Within DFT-r2SCAN, ZrCrCuS4 in P2 is found to have an electron effective mass of 1.30 mₑ.
Au3Ag6In2 in C2/m was studied in DFT-PBEsol, where its lowest optical phonon frequency at Γ (imaginary shown as negative) equals 42.53 cm^-1.
Within DFT-r2SCAN, BaPtZn3 in Imma is found to have a single-crystal elastic constant C11 of 79.3 GPa, a single-crystal elastic constant C12 of 30.1 GPa, a single-crystal elastic constant C13 of 74.4 GPa, a single-crystal elastic constant C22 of 125 GPa, a single-crystal elastic constant C23 of 31.0 GPa and a single-crystal elastic constant C33 of 100 GPa.
When unstrained Fe3Pt (Cu3Au type, Pm-3m) is measured, the saturation moment per atom is 2.24 μB (0 K, ordered state). Within DFT-PBEsol, L12 Fe3Pt in Pm-3m (-1.5% biaxial strain in the (111) plane) is found to have a net magnetization of 1.95 μB/atom.
Within r2SCAN with HSE06 band edges, C_Si in β-MoSi2 (in the growth limit that most favours this defect) is found to have an E_f(q = -2, EF = E_VBM) of 4.13 eV and an E_f(q = -4, EF = E_VBM) of 5.08 eV.
Ga3Au2Mg8 in Cmmm was studied in DFT-r2SCAN, where its avg. Bader vol. (Mg) equals 7.7 Å^3, its avg. Bader vol. (Au) equals 48.2 Å^3 and its avg. Bader vol. (Ga) equals 37.7 Å^3.
Conduction electrons in InBiSeS2 in P21/m was studied in r2SCAN + spin-orbit coupling (remark: The undoped crystal's own electrons and holes change the coefficient by 10 μV/K or more up to 10¹⁸ per cm³ at 900 K, and the second set's often at heavier doping and lower temperature too. Those values hang on the gap, and on giving electrons and holes the same relaxation time. r2SCAN usually makes a gap too narrow. HSE06 gives these bands a gap of 1.35 eV), where its 900 K Seebeck coefficient when doped to 1e+18 carriers per cubic centimeter equals -527 uV/K, its 900 K Seebeck coefficient when doped to 1e+19 carriers per cubic centimeter equals -396 uV/K, its 900 K Seebeck coefficient when doped to 1e+20 carriers per cubic centimeter equals -210 uV/K and its 900 K Seebeck coefficient when doped to 1e+21 carriers per cubic centimeter equals -69 uV/K.
Within DFT-r2SCAN, Nb2VSn in P42/mmc is found to have an ωp of 2.36 eV, a Fermi velocity vF (rms) of 1.67 ×10⁵ m/s, a ρλ of 16.4 ×10⁻¹⁶ Ω m², a minimum plasma frequency of 2.25 eV, a maximum plasma frequency of 2.57 eV and a ρλ product along the best axis of 13.9 ×10⁻¹⁶ Ω m².
NiHgBaF6 in P-31c was studied in r2SCAN+U, where its mean atomic volume equals 17.1 Å³/atom.
SnCoFe2 in F-43m was studied in DFT-PBEsol (remark: without LO-TO splitting), where its highest optical phonon frequency at Γ equals 251 cm^-1.
Ga2Ru3Hf in P-3m1 was studied in DFT-r2SCAN, where its calculated band gap equals 0.00 eV.
C7H18Br2N4OPdS in P-1 was studied in DFT-HSE06, where its calculated band gap equals 4.16 eV.
Within PET-OMAD-S (machine-learned potential), Al2Ga2P3As in P3m1 (in the Ga2Al2P3Sb lattice) is found to have a lowest optical phonon frequency at Γ (imaginary shown as negative) of 54.36 cm^-1.
A nanosheet of Co2AsTe2 (180°-twisted bilayer, Te-on-Te stacking) was studied in HISS+SOC, where its D(E) averaged from about 0.2 eV below to about 0.2 eV above EF equals 0.149 states/eV per atom.
Within DFT-r2SCAN, Ga4MoTi3 in Pmn21 is found to have a principal EFG component Vzz at the Mo site of -4.73 ×10²¹ V/m², an EFG asymmetry parameter η at the Mo site of 0.28, a magnitude of e²qQ/h at the Mo site of 2.52 MHz and a highest Mo NQR frequency of 0.744 MHz.
Sn3TeS8 in R-3m was studied in r2SCAN+rVV10 shifted to the HSE06 gap, where its index of refraction at 589 nm for light polarized perpendicular to the c-axis equals 3.48 and its refractive index nc at 589 nm equals 3.12.
Within DFT-HSE06, CuCr5 in Cmmm is found to have a lowest optical phonon frequency at Γ (imaginary shown as negative) of 134.8 cm^-1.
Within OFR2, La6Zn4AlIn in I4/mmm (remark: doubtful: it includes the strain energy of another functional's geometry) is found to have a heat of formation of -0.36 eV/atom.
Mg4NaAs3 in R-3m was studied in r2SCAN shifted to the HSE06 gap, where its calculated E_onset − Eg equals 0.17 eV, its energy at which direct absorption first reaches 10 per micrometre equals 2.92 eV, its direct absorption coefficient at 589 nm equals 1.7 per μm and its ideal solar conversion efficiency of a 0.5 micron thick PV cell without phonon-assisted absorption equals 23.0 %.
Within MS2, AlFeKH6 in P312 (in the KOsAlH6 lattice) is found to have an electron effective mass of 1.53 mₑ.
V_As^0 in GaAs (μ_As at the As-rich limit) was studied in DFT-r2SCAN, where its formation energy of the unrelaxed defect equals 4.15 eV.
TiZrNb2Si4 in Pm was studied in DFT (LDA), where its D(E) averaged from about 0.4 eV below to about 0.4 eV above EF equals 0.519 states/eV per atom.
Within r2SCAN+rVV10, YScBr3 in C2/m is found to have a mh* (DOS) of 13 mₑ, an effective density of states for holes at T = 300 K of 1.2e+21 per cm³ and a splitting of the top two valence bands of 0.19 eV.
When Pt3V (I4/mmm) is measured, the volume is 14.58 Å³/atom (diffraction). TiAl3-type Pt3V was studied in r2SCANh, where its mean atomic volume equals 14.7 Å³/atom.